First-principles data

LDA predicts that CoPdAgIn (space group Pmmm) (+4.5% shear, axes [001] and [010]) (remark: doubtful: it relaxed to a cell whose proportions differ from the given one's by over 8%) has a theoretical bandgap energy of 0.00 eV. HSE predicts that Ag5Se2F (space group Cm) has a theoretical bandgap energy of 0.00 eV. HSE gives TlTeS (space group P1) (biaxial ε_∥ = +2.25%, (001) plane) a theoretical bandgap energy of 1.68 eV. HSE gives C5H5AgO4 (space group C2/c) a theoretical bandgap energy of 4.39 eV. rSCAN predicts that La2NbVO8 (space group I-4m2) has a theoretical bandgap energy of 3.82 eV. PBE0 predicts that Ga2Sn2S5 (space group Pna2_1) has a theoretical bandgap energy of 3.02 eV. Experimentally, Ga2Sn2S5 (orthorhombic) has a band gap of 2.02 eV. HSE gives Ta3Ir (space group Pm-3n) (at the lattice parameters of Mo3Ir) a theoretical bandgap energy of 0.00 eV. Measurements on unstrained Ta3Ir (A15, Pm-3n) find a band gap of 0 eV (a metal, no gap). HSE gives BaMgSeSO8 (space group R3) (under 10 GPa pressure) a theoretical bandgap energy of 6.79 eV. DD-r2SCANH gives Lu8O8H7F (space group R3m) (under 5 GPa pressure) a theoretical bandgap energy of 5.18 eV. r²SCAN gives Pd5Ni (space group C2/m) (at the lattice parameters of Pd5Au) a theoretical bandgap energy of 0.00 eV. HSE predicts that AlSiSe (space group R-3m) has a theoretical bandgap energy of 1.76 eV. r2SCAN+SOC predicts that Sn2PbSSeTe (space group I4mm) has a theoretical bandgap energy of 0.00 eV. HSE predicts that SiOS (space group P2_12_12_1) has a theoretical bandgap energy of 5.62 eV. LDA gives HgSiCl6 (space group R-3) a theoretical bandgap energy of 1.51 eV. HSE gives Ce3PuO8 (space group R-3m) a theoretical bandgap energy of 2.55 eV. GW (G₀W₀@r2SCAN) gives Cd4Te2SeS (space group I-42m) a theoretical bandgap energy of 1.60 eV. r²SCAN gives Ti6MnGe2 (space group P-62m) a theoretical bandgap energy of 0.00 eV. LDA gives ScIrPdB2 (space group I-4m2) (at the lattice parameters of ScIrCoB2) a theoretical bandgap energy of 0.00 eV. HSE gives NaMo2O4 (space group P-1) a theoretical bandgap energy of 1.00 eV. evGW0@r2SCAN gives SrInGaO4 (space group Imma) a theoretical bandgap energy of 3.58 eV. HSE03 predicts that FrRb3Se2 (space group P-4m2) has a theoretical bandgap energy of 2.12 eV. HSE gives YInO3 (space group P63cm) a theoretical bandgap energy of 3.60 eV. In the lab, YInO3 (P63cm) shows a band gap of 3.8 eV (powder, diffuse reflectance edge). HSE predicts that Rb2PdF3Cl (space group Amm2) (at the lattice parameters of K2PdF3Cl) has a theoretical bandgap energy of 3.55 eV. HSE predicts that BiIn4Sb3O16 (space group P-1) has a theoretical bandgap energy of 2.09 eV. LDA predicts that Bi2OS2 (space group P4/nmm) (+2.25% shear, axes [001] and [100]) has a theoretical bandgap energy of 0.74 eV. Experimentally, Bi2OS2 (P4/nmm) has an optical gap of 0.99 eV (from a Tauc plot that assumes a direct transition, at an unstated temperature, by diffuse reflectance, on a powder). HSE gives Ca3FeO4 (space group Pmmm) a theoretical bandgap energy of 2.19 eV. r²SCAN gives Cr6Pt (space group P4/mmm) a theoretical bandgap energy of 0.00 eV. HSE gives YInGa2N4 (space group I-4) (-3.6% biaxial strain in the (001) plane) a theoretical bandgap energy of 2.61 eV. HSE predicts that Sr6Ag2O (space group P21/c) has a theoretical bandgap energy of 0.00 eV. B3PW91 gives hemusite (Cu6SnMoS8) (+5.4% shear, axes [110] and [001]) a theoretical bandgap energy of 2.05 eV. optB88-vdW gives CdHgS2 (space group P-4m2) (at 8 GPa) a theoretical bandgap energy of 0.46 eV. LAK gives BaNa2GeSSe3 (space group P1) a theoretical bandgap energy of 2.47 eV.